Computed values

crystal & space group & system & functional & remark & result & experimental value \\
\hline
(110) bcc iron surface & - & 9.9 Å thin film & DFT-r2SCAN & - & net magnetic moment 2.7 μB per atom & - \\
CuMo3O10·H2O & Pnma & - & DFT-r2SCAN & - & electron mass (along a) 3.8 m_e; electron mass (along b) 5.5 m_e; electron mass (along c) 36 m_e & - \\
AgCdCuS$_{4}$Si & I$\bar{4}$, no. 82 & - & DFT-r2SCAN & - & highest polar longitudinal frequency 523 cm-1 & - \\
S$_{2}$SeY$_{2}$ & Immm, no. 71 & at T = 600 K & r2SCAN+rVV10 & - & cubic forces at classical thermal displacements percent of harmonic 24; four phonon percent of heat carrying phonons scattering 24; tunnelling percent of conductivity 4 & - \\
Pb4Ga4GeS12 & P-421c & - & DFT-r2SCAN & - & formation energy -0.7 eV per atom & - \\
BaBr$_{8}$CdPb$_{2}$ & P2/m, no. 10 & - & r2SCAN+rVV10 & - & field gradient Vzz (Ba) 6.21 ×10²¹ V/m²; field gradient's asymmetry (Ba) 0.62; quadrupole coupling size (Ba) 35.4 MHz; highest NQR line (Ba) 18.8 MHz; field gradient Vzz (Pb) 4.14 ×10²¹ V/m²; field gradient's asymmetry (Pb) 0.85 & - \\
Ir$_{0.25}$Rh$_{0.75}$O$_{2}$ & P4$_{2}$/mnm, no. 136 & randomly mixed alloy & DFT-r2SCAN & - & volume 10 Å³ per atom & - \\
Rb3CoO2 & Pnma & - & DFT-r2SCAN & - & elastic constant (C44) 8.6 GPa; elastic constant (C55) 7.2 GPa; elastic constant (C66) 12.6 GPa & - \\
Bi$_{2}$Br$_{3}$Cl$_{6}$Rb$_{3}$ & P321, no. 150 & - & r2SCAN+rVV10 & - & mean electron effective mass 0.81 electron masses & - \\
O$_{6}$Pt$_{2}$Rh & C2/m, no. 12 & - & r2SCAN+rVV10 shifted to the HSE06 gap & - & theoretical onset above band gap 0.19 eV; onset of direct absorption at 10 per μm 1.38 eV; direct absorption at 589 nm 12 per μm; efficiency of an ideal solar cell 0.5 μm thick by direct absorption 27.3 % & - \\
La$_{2}$RuZn & Amm2, no. 38 & - & DFT-r2SCAN & - & formation energy -0.3 eV per atom & - \\
Sr3Sn5 & Cmcm & - & DFT-r2SCAN & - & states at the Fermi level per eV per atom of its element (Sr 4d) 0.38; states at the Fermi level per eV per atom of its element (Sn 5s) 0.028; states at the Fermi level per eV per atom of its element (Sn 5p) 0.36 & - \\
Al4Te3SeAt4 & P1 & at 2 GPa & HSE06+D3 & - & lattice constant a 7.921 Å; lattice constant b 8.059 Å; lattice constant c 8.275 Å; density 5.926 g/cm³; mean distance to the nearest neighbour 2.545 Å; shortest distance from Al to its first shell of neighbours 2.453 Å & - \\
Pt$_{5}$Ti & Cmmm, no. 65 & - & DFT-r2SCAN & - & mean Bader charge (Ti) 1.71 e; mean Bader charge (Pt) -0.34 e & - \\
CuGe$_{2}$Ni$_{9}$ & P4/mmm, no. 123 & - & DFT-r2SCAN & - & width of hyperbolic range 0.00 eV; mean interband ε2 from 800 to 2500 nm 65 & - \\
CmSbO4 & P21/c & - & DFT-r2SCAN & - & volume 13 Å³ per atom & - \\
B1 aluminum nitride & - & (001)-plane biaxial strain: -2.4% & DFT-HSE06 & - & theoretical smallest direct gap 7.474 eV & AlN (F-43m): smallest direct gap = 5.93 eV (film, spectroscopic ellipsometry) \\
(111) L12 FeNi$_{3}$ surface & Pm$\bar{3}$m, no. 221 & - & DFT-r2SCAN & - & adsorption energy of F by r2SCAN -0.791 eV & - \\
Ba$_{3}$InO$_{6}$Rh & R$\bar{3}$c, no. 167 & at T = 600 K & DFT-r2SCAN & - & cubic forces at classical thermal displacements percent of harmonic 23; four phonon percent of heat carrying phonons scattering 8; tunnelling percent of conductivity 15 & - \\
F$_{18}$Na$_{3}$Sr$_{2}$Th$_{3}$ & I$\bar{4}$3m, no. 217 & - & DFT-r2SCAN & - & net magnetic moment 0.0 μB per atom & - \\
TiTa2Mo & F-43m & - & DFT-HSE06 & - & lowest optical phonon at the zone centre (negative if imaginary) 121.5 cm⁻¹ & - \\
Cu$_{2}$F$_{5}$ & P$\bar{1}$, no. 2 & - & DFT-r2SCAN & - & elastic constant (C11) 50.9 GPa; elastic constant (C12) 29.7 GPa; elastic constant (C13) 39.5 GPa; elastic constant (C22) 154 GPa; elastic constant (C23) 43.4 GPa; elastic constant (C33) 75.3 GPa & - \\
GeLi$_{6}$Mg$_{2}$S$_{6}$ & R$\bar{3}$, no. 148 & - & DFT-r2SCAN & - & net magnetic moment 0.0 μB per atom & - \\
CrNdOSe$_{2}$ & C2/m, no. 12 & - & DFT-r2SCAN & - & mean phonon frequency (Nd) 123 cm-1; mean phonon frequency (Cr) 232 cm-1; mean phonon frequency (O) 404 cm-1; mean phonon frequency (Se) 155 cm-1 & - \\
BaCl$_{6}$Ir & C2/c, no. 15 & - & DFT-HSE06 & - & theoretical band gap 1.2 eV & - \\
Ca$_{6}$Ge$_{2}$N & P2$_{1}$/c, no. 14 & - & DFT-r2SCAN & - & field gradient Vzz (Ge) 4.04 ×10²¹ V/m²; field gradient's asymmetry (Ge) 0.80; quadrupole coupling size (Ge) 19.2 MHz; highest NQR line (Ge) 3.02 MHz; field gradient Vzz (N) -0.58 ×10²¹ V/m²; field gradient's asymmetry (N) 0.78 & - \\
PtRu$_{2}$ & I4/mmm, no. 139 & - & DFT-r2SCAN & - & volume 14 Å³ per atom & - \\
L10 CoPt & P4/mmm, no. 123 & +1% axial strain along [001] at fixed cross-section & PBEsol+SOC & - & density of states within about 0.2 eV of the Fermi level 1.131 states/eV per atom; largest spin moment on one atom 1.788 μB; largest orbital moment on one atom, in size 0.093 μB & CoPt (P4/mmm): ordered moment = 1.7 μB (for Co, on a powder) \\
CdGaON & Pca21 & Ga vacancy, in equilibrium with the phases into which the crystal would decompose & r2SCAN with HSE06 band edges & - & formation energy with Fermi level at valence band top (charge +3) 1.55 eV; formation energy with Fermi level at valence band top (charge +2) 2.75 eV; formation energy with Fermi level at valence band top (charge +1) 3.69 eV; formation energy with Fermi level at valence band top (charge 0) 5.33 eV & - \\
H$_{4}$K$_{4}$STe$_{3}$ & P1, no. 1 & - & DFT-PBEsol & - & density 3.036 g/cm³; mean distance to the nearest neighbour 2.103 Å; lattice constant a 5.655 Å; lattice constant b 7.801 Å; lattice constant c 8.012 Å; mean distance from Te to its nearest neighbour 2.728 Å & - \\
As$_{4}$BeSi$_{2}$Zn & I$\bar{4}$, no. 82 & Zn-on-Be antisite defect (Zn$_{\mathrm{Be}}$), at the chemical potential limit most favorable to the defect & r2SCAN with HSE06 band edges & - & formation energy with Fermi level in mid gap 0.03 eV & - \\
monoclinic zirconium dioxide & - & F-Cl pair (F$_{\mathrm{O}}$–Cl$_{\mathrm{O}}$) & DFT-HSE06 & the host may rearrange around Cl_O(+3) & binding energy (positive if they attract) (Cl_O(+3) + F_O(+1) → Cl_O–F_O(+4)) -0.44 eV & - \\